When Cu substituting for Pd in BaPdAg2Ga4 (space group R-3m) (1 in 4) is calculated with optB88-vdW (remark: doubtful: it includes the strain energy of another functional's geometry), the substitution energy is 1.2 eV. When lanthanum zirconium arsenide (LaZrAs2) (space group R-3m) is calculated with DFT-r2SCAN, the field gradient Vzz (La) is -0.29 ×10²¹ V/m², the field gradient's asymmetry (La) is 0.00, the quadrupole coupling size (La) is 1.46 MHz, the highest NQR line (La) is 0.313 MHz, the field gradient Vzz (Zr) is -1.86 ×10²¹ V/m² and the field gradient's asymmetry (Zr) is 0.00. We ran r2SCAN0+SOC on Be7 Cd1 S5 Se3 (space group P3m1) and found that its theoretical smallest direct gap is 3.898 eV. When Ga1 Ge1 Se5 Sr2 (space group Cmc21) is calculated with r2SCAN+rVV10, the resistivity times mean free path along worst axis is 448 ×10⁻¹⁶ Ω m² and the spin polarisation of current is -3 %. When bismuth copper tungsten oxide (BiCuW2O8) (space group P-1) is calculated with r2SCAN + spin-orbit coupling, the r2SCAN gap with the coupling is 0.94 eV. As measured, it has a smallest direct gap of 1.95 eV (triclinic, powder, UV-vis absorption). When zirconium iridium antimonide (Zr6IrSb2) (space group P-62m) ((0001) in-plane biaxial strain of -2.4%) is calculated with MACE-MPA-0 (machine-learned potential), the volume is 21 Å³ per atom. When lead titanium tin oxide (PbTi2SnO6) (space group Amm2) ((001) in-plane biaxial strain of +1.2%) is calculated with DFT (LDA), the theoretical smallest direct gap is 1.110 eV. When a neutral vacant Mg site (next to 4 S) in Cd3 Mg3 S5 Te1 (space group Cm) (supercell size: 36 atoms) is calculated with DFT-PBEsol (remark: doubtful: the moment doesn't fit the electron count, so bands are partly filled on this k-mesh), the net spin moment of the cell is 0.999 μB and the largest spin moment on one atom is 0.242 μB. When the BP(111)B/cubic GaN(111)A heterojunction, coincidence cell 3 is calculated with r2SCAN+rVV10 with dielectric-dependent hybrid r2SCAN band edges (remark: not checked against measurements), the valence offset (film less substrate) is 2.03 eV and the conduction offset (film less substrate) is 0.54 eV. When Ag2 As1 Cl5 (space group P1) is calculated with r2SCAN+rVV10 shifted to the HSE06 gap, the refractive index at 589 nm (at 44° from a) is 2.05, the refractive index at 589 nm (at 47° from a) is 2.10 and the refractive index at 589 nm (at 17° from c) is 2.20. When hafnium tantalum nitride (HfTaN) (space group P4/nmm) is calculated with DFT-r2SCAN, the highest phonon energy is 73 meV. We ran r2SCAN+rVV10 on manganese vanadium selenide (Mn2VSe6) (space group C2/m) and found that its elastic constant (C44) is 22.1 GPa, its elastic constant (C55) is 21.5 GPa, its elastic constant (C66) is 17.2 GPa, its elastic constant (C15) is 12.1 GPa, its elastic constant (C25) is 4.1 GPa and its elastic constant (C35) is 18.4 GPa. When intermetallic Au5Zn3 (space group P4/mmm) ((001) in-plane biaxial strain of +1.5%) is calculated with DFT-r2SCAN, the density of states within about 0.2 eV of the Fermi level is 0.228 states/eV per atom, the energy relative to the unstrained cell is 1.950 meV/atom and the mean in-plane stress, positive in tension is 1.555 GPa. When Ni2RuRh2 (space group P-3m1) is calculated with r2SCAN + spin-orbit coupling, the orbital moments (spins along c, Ni) is 0.062 μB and the orbital moments (spins along a, Ni) is 0.062 μB. We ran DFT-r2SCAN on yttrium gallium oxide (Y4Ga2O9) (space group P21/c) and found that its vibrational free energy (50 K) is 63 meV/atom, its vibrational free energy (100 K) is 61 meV/atom, its vibrational free energy (200 K) is 52 meV/atom, its vibrational free energy (298 K) is 35 meV/atom, its vibrational free energy (600 K) is -55 meV/atom and its vibrational free energy (1000 K) is -229 meV/atom. When calcium hafnium tungsten oxide (Ca2HfWO6) (space group P21/c) is calculated with r2SCAN+U, the hole mass (along a) is 2.1 m_e, the hole mass (along b) is 23 m_e and the hole mass (normal to the ab plane) is 42 m_e. When Mg substituting for Tm in cesium thulium zinc telluride (CsTmZnTe3) (space group Cmcm) (in the growth environment that most promotes this defect) is calculated with r2SCAN+rVV10 with HSE06 band edges (remark: further charges may be stable), the formation energy with Fermi level at valence band top (charge +1) is 0.96 eV, the formation energy with Fermi level at valence band top (charge 0) is 0.61 eV and the formation energy with Fermi level at valence band top (charge -1) is 0.86 eV. When L12 Sc3In is calculated with DFT-r2SCAN, the formation energy is -0.4 eV per atom. We ran r2SCAN with HSE06 band edges on a vacant O site in H1 In1 O4 Se1 (space group P-1) (on the 2i (0.14, 0.16, 0.71) site) (remark: further charges may be stable) and found that its transition level above valence band (+2/+1) is 1.23 eV, its transition level below conduction band (+2/+1) is 3.94 eV, its transition level above valence band (+1/0) is 2.42 eV and its transition level below conduction band (+1/0) is 2.75 eV. We ran DFT (LDA) on Cs2Rb2TlBr5 (space group C2) (remark: doubtful) and found that its hole mass (harmonic mean over directions) is 1.092 m_e. When SrCaSn2N4 (space group P4mm) is calculated with r2SCAN+D3(BJ)-ATM, the volume is 16 Å³ per atom. We ran r2SCAN with HSE06 band edges on Al substituting for C in C1 Si1 (space group P3m1) (1c site (2/3, 1/3, 0.95)) and found that its transition level above valence band (+1/0) is 1.44 eV and its transition level below conduction band (+1/0) is 1.19 eV. We ran r2SCAN+rVV10 on intermetallic LaAuBi (space group C2/m) and found that its plasma frequency is 1.96 eV, its rms Fermi velocity is 3.51 ×10⁵ m/s, its resistivity times mean free path is 51.9 ×10⁻¹⁶ Ω m², its lowest plasma frequency is 1.56 eV, its highest plasma frequency is 2.39 eV and its resistivity times mean free path along best axis is 38.9 ×10⁻¹⁶ Ω m². When the CaCrO4(110)/CaH2(001) heterojunction is calculated with r2SCAN+rVV10 with HSE06 band edges, the valence offset (film less substrate) is -2.71 eV and the conduction offset (film less substrate) is -3.28 eV.